First-principles data

We ran r²SCAN+U+rVV10 on K2WOCl5 (space group I4mm) and found that its mean atomic volume is 25 A^3/atom.
We ran r²SCAN on NaPaP2 (space group R-3m) and found that its mean atomic volume is 24 A^3/atom.
We ran vdW-DF3-opt2 on Sr2SiO4 (space group I4/mmm) and found that its mean atomic volume is 12 A^3/atom.
When Mn3Ni2Cu (space group P3m1) is calculated with PBEsol, the mean atomic volume is 10 A^3/atom.
We ran WC on Sr2Mg2SiGe (space group Pmc21) and found that its mean atomic volume is 25 A^3/atom.
When YWO4 (space group Cmmm) is calculated with r²SCAN+U, the mean atomic volume is 13 A^3/atom.
As measured, BaHgO2 (P6322) has a volume of 20.59 Å³/atom (diffraction). We ran HSE06 on BaHgO2 (space group P63/mmc) and found that its mean atomic volume is 24 A^3/atom.
We ran PBEsol on Pt2AgZn (space group P4/mmm) (6 GPa) and found that its mean atomic volume is 14 A^3/atom.
When Fr2US3 (space group C2/m) is calculated with r²SCAN+rVV10, the mean atomic volume is 34 A^3/atom.
Measurements on unstrained ZnIn2S4 (R3m) find a volume of 22.65 Å³/atom (diffraction). We ran rVV10 on 3R-ZnIn2S4 (+1% equibiaxial strain in (0001)) and found that its mean atomic volume is 24 A^3/atom.
When Fe4Pt5 (space group I4/mmm) is calculated with r²SCAN, the mean atomic volume is 14 A^3/atom.
When LaSc4GeN3 (space group Cmcm) is calculated with r²SCAN, the mean atomic volume is 16 A^3/atom.